Simulation summary

Calculations on PtRh4La2B4 (space group Fmmm) with DFT (r2SCAN) yield a calculated Eg^SOC of 0.00 eV.

Calculations on layered CoLiO2 (space group R-3m) with PBEsol+U yield a volume of 8 Å^3/atom. When it is measured, the volume is 8.06 Å³/atom (diffraction).

With r2SCAN shifted to the HSE06 gap, we obtain for Na2Ta2P6O21 (space group P6_3/m) a photon energy at which the direct absorption coefficient reaches 1 μm⁻¹ of 5.49 eV, a calculated E_onset − Eg of 0.27 eV, a photon energy at which the direct absorption coefficient reaches 10 μm⁻¹ of 5.66 eV, an α_direct at λ = 589 nm of 0.00 per μm and a maximum theoretical PV efficiency for a 0.5-micrometer-thick absorber (direct absorption only) of 0.0 %.

With DFT (r2SCAN), we obtain for MgCa8N4 (space group I4/m) an average QTAIM atomic volume of Ca of 16.1 Å3, an average QTAIM atomic volume of Mg of 64.4 Å3 and an average QTAIM atomic volume of N of 22.8 Å3.

With DFT (r2SCAN), we obtain for MoDyB4 (space group Pbam) (temperature: 300 K) a median heat-carrier MFP of 260 nm, a median group velocity of heat-carrying phonons of 4.4 km/s and a κ-weighted median phonon relaxation time of 59 ps.

Calculations on GaN (geometry: r2SCAN) with G₀W₀@r2SCAN, plus r2SCAN's shift by spin-orbit coupling yield a calculated E_gap of 3.5 eV. When it is measured, the band gap is 3.4 eV (wurtzite, optical).

With v2-sregTM, we obtain for ordered MnAlSi0.75Ge0.25 (space group I4mm) (ferromagnetic order) a DOS within ~0.4 eV of EF of 0.377 states/eV per atom, a spin polarisation of the electronic states near the Fermi level of -34.89 % and a largest atomic spin magnetic moment of 1.730 μ_B.

With r2SCAN+rVV10, we obtain for amorphous In2Ge5Te3 (remark: a learned potential made the glass) a mass density of 5.75 g/cm^3.

Calculations on GaAsO4 (space group P21/c) with DFT (r2SCAN) yield a mean linear thermal expansion coefficient at 300 K within the full quasi-harmonic approximation (r2SCAN) of 7.1 ppm/°C, a percentage of the positive CTE contribution offset by negative-Grüneisen modes at 300 K (r2SCAN) of 0.00 % and a ratio of lattice thermal conductivity to coefficient of linear thermal expansion at 300 K (r2SCAN) of 3.36 MW/m.

With HSE06+BSE, we obtain for LiCaSeCl (space group R3m) a binding energy E_bind of the lowest momentum-direct exciton of 0.843 eV, a lowest bright exciton energy of 3.343 eV and a refractive index at λ = 589 nm from the Bethe–Salpeter equation of 2.012.

Calculations on DyMnNi4 (space group F-43m) with DFT (r2SCAN) yield a modulus of rigidity (G) of 62 GPa and a modulus of elasticity in tension of 163 GPa.

With DFT (r2SCAN), we obtain for VCa5N5 (space group Pbcm) a κph,a (300 K, r2SCAN BTE) of 4.05 W/mK, a κph(300 K) parallel to b from the Peierls–Boltzmann equation at the r²SCAN level of 4.17 W/mK, a κph ∥ c (300 K, BTE, r2SCAN) of 4.73 W/mK, a r2SCAN BTE mean free path Λ50 at 50% thermal conductivity accumulation at 300 K of 34.0 nm, an isotropic average of the lattice thermal conductivity tensor at 300 K without isotopic disorder (phonon Boltzmann equation, r2SCAN meta-GGA) of 4.37 W/mK and a four-phonon scattering fraction for heat-carrying modes at 300 K from the Boltzmann transport equation with r2SCAN of 4.6 %.